| crystal | symmetry | system | functional | remark | result | observed |
|---|---|---|---|---|---|---|
| trigonal MgZn2O3 | #164 | - | DFT (r2SCAN) | - | 3d orbital population per Zn atom (occupied states) 9.9; band center ε_3d − E_VBM of occupied Zn states -4.59 eV; 2p orbital population per O atom (occupied states) 5.4; band center ε_2p − E_VBM of occupied O states -2.74 eV | - |
| ScMn5Al7 | Imm2 | - | DFT (r2SCAN) | - | elastic stiffness C44 58.3 GPa; elastic stiffness C55 64.1 GPa; elastic stiffness C66 63.8 GPa | - |
| HfN2 | I4/mcm | (114) surface | DFT (r2SCAN) | - | electron work function 4.00 eV | - |
| trigonal Co2Ge2Si | #164 | - | WC | - | formation energy from the elements -0.28 eV/atom | - |
| tetragonal Y5ZnSi2 | #140 | - | DFT (r2SCAN) | - | bulk modulus K 64 GPa | - |
| ZrTeS | R3m | - | r2SCAN+rVV10 | - | 4d orbital population per Zr atom (occupied states) 2.7; 5s orbital population per Te atom (occupied states) 1.8; mean energy of the filled tellurium 5s states measured from the Fermi level -11.13 eV; 5p orbital population per Te atom (occupied states) 4.3; mean energy of the filled tellurium 5p states measured from the Fermi level -2.61 eV; 3p orbital population per S atom (occupied states) 4.6 | - |
| NaAgAl2Te4 | I-4 | - | hybrid DFT (HSE06) | - | calculated smallest direct band-gap energy E_g,dir 2.43 eV; calculated E_g (with SOC) 2.23 eV; calculated minimum vertical band gap in the presence of SOC 2.23 eV | - |
| tetragonal Mn2Ni2Au | #127 | on the lattice of Ti2Ni2Au | OFR2 | - | mean density of states in a window of roughly ±0.2 eV centred on E_F 0.634 states/eV per atom; spin polarization near E_F -20.75 %; largest atomic spin magnetic moment 3.689 μ_B | - |
| tetragonal Fe9BeAl17 | #107 | double counting: fixed, bands: r2scan, kelvin: 600 | r2SCAN+DMFT at 600 K with a fixed double counting, paramagnetic | - | band gap of the paramagnetic state from DMFT 0.0 eV | - |
| rhombohedral ruthenium | #166 | - | hybrid DFT (HSE06) | - | lowest optical-branch frequency at the BZ center (negative for an imaginary mode) 133.6 1/cm | - |
| monoclinic BiRuSe | #14 | at 300 K | DFT (r2SCAN) | - | lattice thermal conductivity 11 W/(m K); phonon thermal conductivity of the isotopically pure crystal 12 W/(m K); lattice thermal conductivity at a grain size of 100 nm 5.1 W/(m K); lattice thermal diffusivity 6.2 mm²/s; C_V 1.84 MJ/(m³ K); heat-capacity-weighted anharmonic linewidth (% of frequency) 0.42 | - |
| C8H16N2O8S2 | P-1 | at 2 GPa | r2SCAN+D3(BJ) | doubtful: two programs disagree under rVV10 | a-axis length 5.155 Å | C8H16N2O8S2 (P-1): a = 5.254, b = 6.59, c = 10.342 Å (single crystal, 125 K, single-crystal X-ray diffraction, on the paper's own axes) |
| rhombohedral Ba2CaC6O6N6 | #148 | antisite nitrogen on the oxygen sublattice (N_O), in equilibrium with the phases into which the crystal would decompose | r2SCAN with HSE06 band edges | - | formation energy E_f of the defect with charge 0 for a Fermi level at the top of the valence band 1.64 eV; formation energy E_f of the defect with charge -1 for a Fermi level at the top of the valence band 4.54 eV | - |
| hexagonal Sc6CrGa2 | #189 | - | DFT (r2SCAN) | - | volume-normalized absorption cross section of a small nanosphere in water (400–700 nm) 18 μm²/μm³; volume-normalized absorption cross section of a small nanosphere in water (700–1350 nm) 6.1 μm²/μm³ | - |
| Mn3Fe9C4 | P1 | - | DFT (r2SCAN) | - | J_s 2.16 T; spin polarisation P(E_F) -18 % | - |
| LuPo | Fm-3m | - | vdW-DF | - | mean density of states in a window of roughly ±0.2 eV centred on E_F 0.837 states/eV per atom; average electron speed at the Fermi level 6.120 10⁵ m/s | - |
| La3CuO2S3 | Pnma | Mg on La's site, site 4c at 0.29 0.25 0.39 | hybrid DFT (HSE06) | further charges may be stable | acceptor level (-/0) above E_v 0.02 eV; acceptor level (-/0) below E_c 1.81 eV | - |
| monoclinic CrMn4Ga | #12 | - | r2SCAN with spin–orbit coupling | - | magnetic anisotropy constant K 0.26 MJ/m³; magnetocrystalline anisotropy energy 0.028 meV per magnetic atom | - |
| triclinic Mg2Ru7O18 | #2 | - | DFT (r2SCAN) | - | calculated band-gap energy 0.00 eV | - |
| hexagonal Ti2GaN | #194 | (10-11) surface plane, a half-occupied layer of N termination above Ga | DFT (r2SCAN) | - | outward shift δz of outer N atoms with respect to mid-slab -0.20 Å | - |
| trigonal Ga2SbNAs2 | #156 | on the lattice of Ga2AlNAs2 | DFT (r2SCAN) | doubtful: the result may have an error that comes from the set-up or the analysis | mean distance between the Sb site and its first-shell neighbors 2.532 Å | - |
| monoclinic Ti6C3O2N | #12 | - | DFT (r2SCAN) | - | cell volume per atom 9.9 Å3/atom | - |
| SiO2 (001) (I-42d) on a rock-salt MgO (100) substrate | - | - | r2SCAN+rVV10 with HSE06 band edges | - | E_v(film) - E_v(substrate) -1.52 eV; E_c(film) - E_c(substrate) -0.39 eV | - |
| hexagonal HfMoN2 | #187 | - | DFT (r2SCAN) | - | a-axis length 3.158 Å; c lattice constant 10.22 Å | - |